Calculated properties

stannite-type copper cobalt tin sulfide by r2SCAN → shear modulus 32.6 GPa, Young's modulus 85.9 GPa, Poisson ratio 0.32, density 4.63 g/cm³, hydrostatic bulk modulus 77.7 GPa, universal anisotropy index 0.93; vs lab value: Young's modulus 58.9 GPa (polycrystal, 97% dense, from ultrasonic speeds of sound), Poisson's ratio 0.31 (stannite, ceramic, 300 K, ultrasonic), density 4.577 g/cm³ (tetragonal, calculated from lattice parameters, X-ray)
Cr8GaS16Zn3 (space group No. 160), for T = 300 K by r2SCAN → cubic forces at classical thermal displacements percent of harmonic 17, four phonon percent of heat carrying phonons scattering 4, tunnelling percent of conductivity 2
HfO2 (hafnium oxide) (space group No. 29), magnesium substitutional on hafnium next to a lanthanum substitutional on hafnium by r2SCAN (remark: the host may rearrange around La_Hf–Mg_Hf(+1)) → transition level above valence band (+1/0) 0.00 eV
half-Heusler BiGdNi, for T = 600 K by r2SCAN → frequency below which heat is carried in 100 nm grains (50%) 72 cm-1, frequency below which heat is carried in 100 nm grains (90%) 116 cm-1
In2ZrF6 (space group P-3m1) by r2SCAN shifted to the HSE06 gap → refractive index at long wavelengths 1.90, electronic permittivity 3.61, refractive index at 589 nm 2.11, birefringence at long wavelengths 0.362, birefringence at 589 nm 0.600, onset of direct absorption at 1 per μm 2.76 eV
CrN (space group I41md) by r2SCAN → net magnetic moment 0.0 μB/atom
NdTaO4 (neodymium tantalate) (space group No. 13), (11-1) surface by r2SCAN → surface energy 0.9 J/m2
Hg4Se2Te3Zn (space group No. 12), using the CdHg4Se2Te3 cell parameters by PBEsol → density of states within about 0.2 eV of the Fermi level 0.488 states/eV per atom
Sc4CoCu2Zn (space group R-3m) by r2SCAN + spin-orbit coupling → orbital moments (spins along c, Co) 0.044 μB, orbital moments (spins along a, Co) 0.046 μB
BiCdInMgO6 (space group No. 146) by r2SCAN → bulk modulus 150 GPa
F2GeO (space group No. 33) by r2SCAN+rVV10, harmonic (remark: relaxed again to a b axis 9% shorter than its try's) → lowest optical phonon at Γ (negative if imaginary) by r2SCAN 25 cm⁻¹, highest phonon at Γ without the LO shift by r2SCAN 957 cm⁻¹, lowest phonon among the waves that double the cell (negative if imaginary) by r2SCAN 18 cm⁻¹, most imaginary phonon (negative, or 0 if there is none) by r2SCAN 0 cm⁻¹, top of the phonon spectrum by r2SCAN 986 cm⁻¹, mean phonon frequency by r2SCAN 357 cm⁻¹
Bi2Ca3Pd4 (space group No. 12) by r2SCAN → formation energy -0.7 eV/atom